Calculated properties

MgCdIn$_{2}$Cl$_{6}$ [P4mm, #99]
functional: r²SCAN+rVV10
EFG V$_{zz}$ (In): 0.45 ×10²¹ V/m²
quadrupole asymmetry parameter for indium: 0.68
In NQCC (absolute value): 8.32 MHz
highest In NQR frequency: 1.33 MHz

AgCuFe$_{2}$O$_{4}$ [P-6m2, #187]
functional: r²SCAN+U
E above hull: 59 meV/atom
density: 6.03 g/cm³

YCo$_{2}$Cu [R3m, #160]
functional: r²SCAN+SOC
magnetocrystalline anisotropy energy per unit volume: -1.22 MJ/m³
MCA energy: -0.25 meV per magnetic atom
spin magnetisation: 0.47 T

BaCrO4 [Pnma]
functional: r2SCAN meta-GGA
EFG V$_{zz}$ (Ba): 8.79 ×10²¹ V/m²
quadrupole asymmetry parameter for barium: 0.47
Ba NQCC (absolute value): 50.2 MHz
highest Ba NQR frequency: 26.0 MHz
EFG V$_{zz}$ (Cr): -1.53 ×10²¹ V/m²
quadrupole asymmetry parameter for chromium: 0.21
lab value: field gradient asymmetry 0.16 (for Cr, at room temperature, by nuclear magnetic resonance, on a powder)

HgCd$_{4}$Se$_{5}$ [R3m, #160], electrons as charge carriers
functional: HSE06+SOC
S at carrier concentration 1e+18 cm⁻³ and T = 300 K: -189 μV K⁻¹
S at carrier concentration 1e+19 cm⁻³ and T = 300 K: -61 μV K⁻¹

wolframite-type MgWO$_{4}$ [P2/c, #13], +1.6% (001) biaxial strain
functional: HSE06+BSE
E$_{b}$ (lowest direct exciton): 1.008 eV
lowest bright exciton energy: 3.999 eV
BSE refractive index at 589 nm: 2.195
lab value: unstrained MgWO4 (P2/c): refractive index 2.016 (at 1064 nm, middle principal value, prisms)

Mg(HSeO$_{3}$)$_{2}$ [P2$_{1}$/c, #14]
functional: r2SCAN meta-GGA
EFG V$_{zz}$ (Mg): 0.93 ×10²¹ V/m²
quadrupole asymmetry parameter for magnesium: 0.65
Mg NQCC (absolute value): 4.48 MHz
highest Mg NQR frequency: 1.26 MHz
EFG V$_{zz}$ (H): 2.52 ×10²¹ V/m²
quadrupole asymmetry parameter for hydrogen: 0.15

Sc$_{2}$BiS [R-3m, #166]
functional: r2SCAN meta-GGA
G-modulus: 48 GPa
elastic modulus: 120 GPa

Ag$_{3}$PO$_{4}$ [Pmn2$_{1}$, #31]
functional: r2SCAN meta-GGA
average phonon frequency of the Ag atoms: 79 cm^-1
average phonon frequency of the P atoms: 604 cm^-1
average phonon frequency of the O atoms: 470 cm^-1

In$_{2}$Sn$_{2}$S$_{5}$ [C2/m, #12]
functional: r²SCAN+rVV10
E above hull: 85 meV/atom
cohesive energy: 3.64 eV/atom
density: 4.62 g/cm³
SOC-corrected formation energy: -0.570 eV/atom

Sc$_{2}$WIr$_{5}$B$_{2}$ [P4/mbm, #127]
functional: r2SCAN meta-GGA
unscreened plasma energy of the conduction electrons: 4.81 eV
smallest principal Drude plasma energy ħω_p: 2.16 eV
lowest plasmon energy: 21.86 eV
solar absorptance at zero transmittance: 43 %
light transmittance τ$_{v}$ of a 10 nm layer: 16 %
width of the hyperbolic region: 0.67 eV

PtAuNiGa [P4/nmm], 1 + 1 superlattice
functional: r2SCAN meta-GGA
D(E) averaged from about 0.4 eV below to about 0.4 eV above E$_{F}$: 0.607 states/eV per atom

LaY$_{2}$ScBi$_{4}$ [P2/m, #10]
functional: r²SCAN+rVV10
unscreened plasma energy of the conduction electrons: 1.89 eV
lowest plasmon energy: 13.66 eV
solar absorptance at zero transmittance: 57 %
light transmittance τ$_{v}$ of a 10 nm layer: 31 %
width of the hyperbolic region: 0.00 eV
mean imaginary part of the interband dielectric function from 800 to 2500 nm: 11

Pd$_{5}$Ag$_{2}$Bi [I4/mmm, #139]
functional: PBEsol+DMFT
maximum PM-phase persistent d-shell moment: 0.019 μ_B
largest instantaneous d-shell moment m$_{inst}$: 0.643 μ_B
m*/m$_{band}$: 1.031

Y$_{2}$Mg [Pnma, #62]
functional: r2SCAN meta-GGA
4d-projected electron count per Y site in the occupied bands: 2.3
yttrium 4d band centre (filled states only, Fermi level at zero): -0.93 eV

HfO2 [Pca21], Sc on Hf's site next to Y on Hf's site
functional: r2SCAN meta-GGA
remark: the host may rearrange around Sc_Hf–Y_Hf(0)
transition level ε(0/2−) measured from the VBM: 0.21 eV